* K2TlRh3F12 (R-3m, no. 166): r2SCAN meta-GGA computed energy band gap 1.37 eV
* RbTaSCl4 (C2, no. 5), (010) plane strained biaxially by -1%: HSE06 hybrid DFT computed energy band gap 3.47 eV
* BiScS3 (R3c): HSE06 hybrid DFT computed energy band gap 2.42 eV
* Y7AsS5 (Cmcm, no. 63): r2SCAN meta-GGA computed energy band gap 0.00 eV
* AlO (P41212), on the lattice of GaO: DSH computed energy band gap 5.16 eV
* cervantite (antimony tetroxide): r2SCAN meta-GGA computed energy band gap 2.65 eV [observed: band gap = 3.26 eV (powder, UV-vis absorption at room temperature)]
* carbon diselenide (CSe2) (Pbcn, no. 60): HSE06 hybrid DFT computed energy band gap 2.77 eV
* NaAlS2 (R-3m, no. 166), fixed AgAlS2 cell: B1WC computed energy band gap 2.74 eV
* AgSe6Cl2 (P-1, no. 2): r²SCAN+rVV10 computed energy band gap 0.00 eV
* Li7Mg5Ni4Ag2 (Cm), +1% biaxial strain in the (001) plane, other dimensions held: HSEsol computed energy band gap 0.00 eV
* TlScGa2Br6 (R3, no. 146): HSE06 hybrid DFT computed energy band gap 2.94 eV
* Zr4Pd4In2BiSb (I-4): HSE06 hybrid DFT computed energy band gap 0.63 eV
* germanium carbide (GeC) (Iba2, no. 45): r²SCAN+rVV10+SOC computed energy band gap 0.34 eV
* SrRhSn (P4/nmm), (100) surface, 9.0 Å film: HSEsol computed energy band gap 0.00 eV
* Hf2TiV2Se10 (P-3m1, no. 164): PBEsol+SOC computed energy band gap 0.00 eV
* sarcopside-type cobalt phosphate: HSE06 hybrid DFT computed energy band gap 4.49 eV